Task: estimate the rVV10 result for triclinic C<sub>18</sub>H<sub>22</sub>Al<sub>2</sub>O<sub>4</sub>Se<sub>2</sub> (P-1) (at 2 GPa).
Answer: mean atomic volume 10 Å3/atom
As measured, C18H22Al2O4Se2 (P-1) at ambient pressure has a volume of 11.39 Å³/atom (163 K, diffraction).

Task: estimate the PBEsol result for NbPt3 (Pmmn) (-0.5% biaxial strain in the (100) plane).
Answer: mean atomic volume 15 Å3/atom
Measurements on unstrained NbPt3 (P21/m) find a volume of 15.35 Å³/atom (diffraction).

Q: What does PBEsol give for Pb4SiGe3 (R3m)?
A: The mean atomic volume is 29 Å3/atom.

Q: What does PBEsol give for trigonal Cs<sub>2</sub>LiRhF<sub>6</sub> (P-3m1) (+1% uniaxial strain along [11-20])?
A: The mean atomic volume is 17 Å3/atom.

Q: What does r2SCAN+rVV10 give for monoclinic Tl<sub>3</sub>Ca<sub>2</sub>TaS<sub>6</sub> (C2/m)?
A: The mean atomic volume is 24 Å3/atom.

Q: What does r²SCAN give for orthorhombic K<sub>2</sub>Ag<sub>2</sub>SiS<sub>4</sub> (Fddd)?
A: The mean atomic volume is 25 Å3/atom.

Q: What does r²SCAN give for Y3Mg2Cu7 (R-3m)?
A: The mean atomic volume is 17 Å3/atom.

Task: estimate the SevenNet-0 (machine-learned potential) result for hexagonal ordered NbTaAl<sub>0.5</sub>Ga<sub>0.5</sub> (P-6m2) (1 + 1 superlattice).
Answer: mean atomic volume 17 Å3/atom

Task: estimate the r²SCAN result for tetragonal TiNbVBi (I4/mmm) (+0.5% biaxial strain in the (100) plane).
Answer: mean atomic volume 18 Å3/atom

Q: What does HSE06 give for orthorhombic MgAl<sub>2</sub>SiN<sub>4</sub> (Pmn2<sub>1</sub>)?
A: The mean atomic volume is 10 Å3/atom.

Task: estimate the r²SCAN result for tetragonal Li<sub>4</sub>OBr<sub>2</sub> (I4/mmm) (+0.75% uniaxial strain along [110]).
Answer: mean atomic volume 15 Å3/atom

Task: estimate the r²SCAN result for trigonal ordered Hf<sub>2</sub>BiAs<sub>0.5</sub>P<sub>0.5</sub> (P-3m1).
Answer: mean atomic volume 22 Å3/atom

Q: What does rVV10 give for orthorhombic W<sub>2</sub>VSnS<sub>8</sub> (Imm2) (-2.25% biaxial strain in the (010) plane)?
A: The mean atomic volume is 19 Å3/atom.

Task: estimate the r²SCAN result for Cs4Rb2AuO (Cm).
Answer: mean atomic volume 66 Å3/atom

Task: estimate the r²SCAN result for tetragonal CaNF (P4/nmm).
Answer: mean atomic volume 13 Å3/atom

Q: What does MACE-MPA-0 (machine-learned potential) give for orthorhombic BaCdPt<sub>2</sub>O<sub>6</sub> (Amm2)?
A: The mean atomic volume is 13 Å3/atom.